Computed values

orthorhombic TiCu₆Be₆ intermetallic (Immm) | r2SCAN | electrons per atom (filled shells, Ti 3d): 2.8 | band centre from the Fermi level (filled shells, Ti 3d): -1.83 eV | electrons per atom (filled shells, Cu 3d): 9.6 | band centre from the Fermi level (filled shells, Cu 3d): -3.63 eV
tetragonal iron cobalt tin nitride (FeCo₂SnN) (P4/mmm) | r2SCAN | permittivity at 633 nm (ε1): 13 | permittivity at 633 nm (ε2): 23
cubic Fe₂VSn intermetallic (Fm3̄m) | r2SCAN | mean linear thermal expansion at 300 K: 12.5 ppm/K | mean linear thermal expansion from 300 to 1000 K: 13.4 ppm/K | fully quasi harmonic thermal expansion at 300 K: 13.4 ppm/K | electrons part of thermal expansion: 0.3 ppm/K | mean Gruneisen parameter at 300 K: 1.92 | thermal pressure at 300 K: 5.4 MPa/K
Sr2FeO4 (I4/mmm), (101) surface, ending in half a plane of FeO over O | r2SCAN | outer atoms move out from slab middle (Fe): -0.09 Å | outer atoms move out from slab middle (O): 0.20 Å
cubic niobium bismuth antimonide (Nb₆BiSb) (Pm3̄) | r2SCAN | interband ε2 (3 eV): 22 | interband ε2 (5 eV): 9.1
Mn6AlSi (P4/mmm) | r2SCAN | field gradient Vzz (Al): -0.80 ×10²¹ V/m² | field gradient's asymmetry (Al): 0.00 | quadrupole coupling size (Al): 2.83 MHz | highest NQR line (Al): 0.849 MHz | field gradient Vzz (Si): -0.96 ×10²¹ V/m² | field gradient's asymmetry (Si): 0.00
rhombohedral sodium scandium indium sulfide (Na₄ScIn₃S₈) (R3̄m) | r2SCAN | energy above hull: 14 meV/atom | cohesive energy: 3.77 eV/atom | density: 3.68 g/cm³
orthorhombic perovskite NdScO₃ | r2SCAN | mean phonon frequency (Nd): 134 cm-1 | mean phonon frequency (Sc): 302 cm-1 | mean phonon frequency (O): 396 cm-1
orthorhombic yttrium osmium carbide (Y₂OsC₂) (Pnma) | r2SCAN+rVV10 | volume: 16 Å³/atom
tetragonal Pd₅SnBi intermetallic (P4/mmm) | r2SCAN | unscreened plasma energy of free electrons: 4.19 eV | plasmonic quality −ε1/ε2 at 633 nm: 0.45 | sunlight absorbed by an opaque piece: 37 % | daylight through a 10 nm film: 25 % | width of hyperbolic range: 0.00 eV | mean interband ε2 from 800 to 2500 nm: 42
trigonal Ta₃Te₂S₄ (P3m1) | r2SCAN+rVV10 | hydrostatic bulk modulus: 34.4 GPa
K2LiMoCl6 (R-3m) | r2SCAN+U+rVV10 | net magnetic moment: 0.0 μB/atom
tetragonal barium strontium bismuth nitride (Ba₂SrBiN) (P4/mmm) | r2SCAN+rVV10 | nearest neighbours (Sr–N): 2.63 Å | nearest neighbours (Ba–N): 2.75 Å | nearest neighbours (Ba–Bi): 3.80 Å
cubic strontium rhodium germanide (Sr₃Rh₄Ge₄) (I4̄3m) | r2SCAN | field gradient Vzz (Ge): -10.1 ×10²¹ V/m² | field gradient's asymmetry (Ge): 0.00 | quadrupole coupling size (Ge): 47.9 MHz | highest NQR line (Ge): 7.99 MHz
orthorhombic strontium copper technetium oxide (Sr₃Cu₄Tc₂O₉) (Cmme) | r2SCAN+U | largest atomic moment: 1.46 μB | magnetisation: 0.00 T | size of the spin polarisation at Fermi level: 0.00 % | lead of parallel spins over the best other order: -126 meV per magnetic atom
orthorhombic lithium carbide (Li₂C₂) (Immm) | r2SCAN | volume: 12 Å³/atom; vs measured: volume = 11.99 Å³/atom (diffraction)